crystal & symmetry & system & method & computed minimum direct band gap [eV] & measured \\
\hline
InBNP & R3m, rhombohedral & - & hybrid DFT (HSE06) & 0.916 & - \\
B4 magnesium sulfide & - & - & r2SCAN0 & 5.641 & - \\
t-hafnia & - & under an applied pressure of 20 GPa & GW (G0W0 from PBE) & 6.226 & HfO2 (monoclinic, P21/c) at ambient pressure: smallest direct gap 5.61 eV (powder, 300 K, diffuse reflectance) \\
CaCd$_{2}$P$_{2}$ & P$\bar{3}$m1, trigonal & - & HSE06@PBE & 1.686 & band gap 1.58 eV (powder, photoluminescence) \\
Sr$_{2}$PbMoO$_{6}$ & Fm$\bar{3}$m, cubic & - & DFT-PBEsol & 0.416 & - \\
KF & Fm-3m & at 6 GPa & GW (G0W0 from PBE) & 10.57 & KF (rocksalt, Fm-3m) at ambient pressure: band gap 10.7 eV \\
Bi2Te3 & R-3m & sheet, 2 layers & DFT (r2SCAN) & 0.772 & bulk Bi2Te3 (R-3m): smallest direct gap 0.18 eV \\
cubic KTO & - & -4.5% uniaxial deformation along [001], cell otherwise fixed & DFT-PBEsol & 2.653 & unstrained KTaO3 (Pm-3m): smallest direct gap 4.35 eV (single crystal, spectroscopic ellipsometry) \\